When tetragonal Tl₂CdSiSe₄ (space group I4̄2m, #121) is calculated with r2SCAN, of the electrons alone, at long wavelengths, the refractive index anisotropy (Δn) is 0.092 and the index of refraction is 2.822.
We ran PBEsol on tetragonal ordered Mg₀.₂₅Zn₀.₇₅Se (space group I4̄2m, #121) and found that its direction-averaged hole mass mh (harmonic mean) is 0.279 m_e, its polycrystalline shear modulus in the Voigt-Reuss-Hill approximation is 23.77 GPa, its E_Hill is 63.02 GPa, its elastic stiffness coefficient c11 is 79.91 GPa and its elastic stiffness coefficient c12 is 50.34 GPa.
When Ag3TeI (space group Pmmn) is calculated with r2SCAN+rVV10, the E_f is -0.1 eV per atom.
We ran PBE+D3(BJ) on a 2D sheet of rhombohedral SbBiSeTe₂ (space group R3m, #160) (1 layer thick) and found that its energy of cleavage is 0.4 J/m².
When Rb2AgScF6 (space group Fm-3m) is calculated with r²SCAN, the magnetization M is 0.0 μB/atom.
When TaRuRh2 (space group P4/mmm) is calculated with r²SCAN, the calculated band-gap energy is 0.0 eV.
When Cs2Te2S (space group P21) is calculated with r2SCAN+rVV10 (remark: without LO-TO splitting), the highest Γ-point phonon frequency is 314 cm^-1.
We ran r2SCAN+U on tetragonal Sr₂MnO₄ (space group I4/mmm, #139) and found that its theoretical density is 5.45 g/cm3.
When orthorhombic Li₂FeInO₄ (space group Amm2, #38) is calculated with r²SCAN, the theoretical density is 4.36 g/cm3 and the cohesive energy is 4.55 eV per atom.
We ran PBE on cubic Ca₃MgS₄ (space group Pm3̄m, #221) and found that its direction-averaged hole mass mh (harmonic mean) is 0.474 m_e and its enthalpy of mixing ΔH_mix from the Fm3̄m end members CaS and MgS is 50.27 meV/atom.
When a C_N center (next to 2 Al) in monoclinic YScAl₄N₆ (space group Cm, #8) (8.33% C substitution) is calculated with PBEsol0 (remark: doubtful), the calculated largest gap near EF is 2.038 eV.
When the (011) surface of K2HoCl5 (space group Pnma) is calculated with r2SCAN+rVV10, the energy of adsorption of CO using the density functional chosen for this attempt is -0.43 eV.
We ran vdW-DF-cx on Pb2WO5 (space group P4mm) and found that its calculated minimum direct energy gap is 2.97 eV. In experiments on Pb2WO5 (C2/c), the band gap is 3.4 eV (powder, UV/Vis reflectance edge).
We ran r2SCAN+rVV10 on rhombohedral GaCrSe₃ (space group R3m, #160) and found that its E_f is -0.8 eV per atom.
When hexagonal Ti₂AlN (space group P6₃/mmc, #194) is calculated with PW91, the DOS near EF (about ±0.2 eV) is 0.468 states/eV per atom.
We ran HSE06@PBE on monoclinic Na₃Y₂LuS₆ (space group C2/m, #12) and found that its calculated band-gap energy is 3.3 eV.